Crystal	Symmetry	System	Theory	Remark	Result	measured
Ag2Mg2Sc5Zn	#127	-	r2SCAN meta-GGA	-	unscreened plasma energy of free electrons 2.79 eV; least unscreened plasma energy over polarisations 2.43 eV; lowest plasmon 11.85 eV; plasmonic quality −ε1/ε2 at 633 nm 0.31; sunlight absorbed by an opaque piece 40 %; daylight through a 10 nm film 31 %	-
AlCa2Pd4Si3	#115	-	r2SCAN meta-GGA	-	quadrupole coupling size (Al) 4.24 MHz; highest NQR line (Al) 1.27 MHz	-
SrMg2Cu2	I4/mmm	-	GGA-PBEsol	-	formation energy 0.0 eV per atom	-
Ti3C	P-6m2	(0001) surface	r2SCAN meta-GGA	-	surface energy 1.6 J/m²	-
RaBe2H6	C2/c	-	r2SCAN meta-GGA	-	energy above hull 0.0 meV/atom; cohesive energy 2.88 eV/atom; density 4.16 g/cm³; formation energy with spin-orbit coupling -0.313 eV/atom	-
Ge2SiY(131)	#63	-	r²SCAN+rVV10	-	work function 4.0 eV	-
Ca2Ir4Ge3Sb	P-4m2	-	r2SCAN meta-GGA	-	colour CIELAB (L*) 79; colour CIELAB (a*) 0.00; colour CIELAB (b*) 10; colour CIELAB (C*) 10	-
trigonal GaAsO4(01-12) deposited on trigonal GeO2(10-11)	-	-	r²SCAN+rVV10	-	shortest distance across 1.78 Å	-
Mn3Fe2Si3	P63/mcm	(10-11) surface, ending in Mn over FeSi	r2SCAN meta-GGA	-	work function 4.2 eV	-
Cu6TiMoSe8	P-42m	-	r2SCAN meta-GGA	-	mean phonon frequency (Cu) 140 cm-1; mean phonon frequency (Ti) 289 cm-1; mean phonon frequency (Mo) 224 cm-1; mean phonon frequency (Se) 161 cm-1	-
AgAuK4P2	#12	-	r²SCAN+rVV10	-	hole mass (along [101]) 2.0 m_e; hole mass (at 15° from [10−1]) 2.8 m_e; hole mass (along b) 7.5 m_e	-
AgF3	Pnma	at 300 K	r2SCAN meta-GGA	-	cubic forces at classical thermal displacements percent of harmonic 24; four phonon percent of heat carrying phonons scattering 18; tunnelling percent of conductivity 11	-
barium iron tantalate	#225	-	r²SCAN+U	-	energy above hull 0.0 meV/atom; density 7.54 g/cm³; formation energy with spin-orbit coupling -3.001 eV/atom	-
C18H12O14Yb2	#2	-	HSE06 hybrid DFT	-	calculated band gap 4.1 eV	-
dibarium nitride	#166	-	vdW-DF-cx	-	barrier to sliding 0.29 meV/Å²; barrier to sliding, at the harder gap if there are two 0.29 meV/Å²	-
Hf2SSeTe2	#25	at a pressure of 2 GPa	MACE-MPA-0 (machine-learned potential)	-	volume 28 Å³ per atom	-
Ce(111) on WB(110) (α-MoB structure)	-	-	r²SCAN+rVV10	-	work of separation 3.53 J/m²; work of adhesion (at most twice the metal's surface energy) 2.87 J/m²; contact angle 0 degrees; spacing 2.13 Å	-
FGaO4S	#2	-	r2SCAN meta-GGA	-	energy above hull 0.0 meV/atom; cohesive energy 4.44 eV/atom; density 3.83 g/cm³	-
CoMnNiTe3	#11	-	r²SCAN+rVV10	-	states at Fermi level with spin-orbit coupling 0.39 per eV per atom	-
chalcopyrite CuAlTe2(110) on top of tetragonal AlInAs2(112) [zincblende (110)], lattice match 2	-	-	r²SCAN+rVV10 with HSE06 band edges	not checked against measurements	valence offset (film less substrate) 0.14 eV; conduction offset (film less substrate) 0.85 eV	-
CsF6IrRb	#149	-	r2SCAN meta-GGA	-	other spins edge below the valence band top 0.29 eV; other spins edge above the conduction band bottom 2.73 eV	-
magnesium germanium nitride	#8	-	r²SCAN0	-	calculated smallest direct gap 3.807 eV	MgGeN2 (Pna21): band gap = 4.28 eV (film, optical transmittance)
PdPt6Zn	#123	-	r2SCAN meta-GGA	-	permittivity at 633 nm (ε1) -21; permittivity at 633 nm (ε2) 22	-
MgZnSnO4	Imma	-	r2SCAN meta-GGA	-	electron Frohlich coupling 1.25; electron polaron binding 90 meV; electron polaron mass 0.35 m_e; hole Frohlich coupling 3.86; hole polaron binding 296 meV; mean longitudinal polar phonon 71 meV	-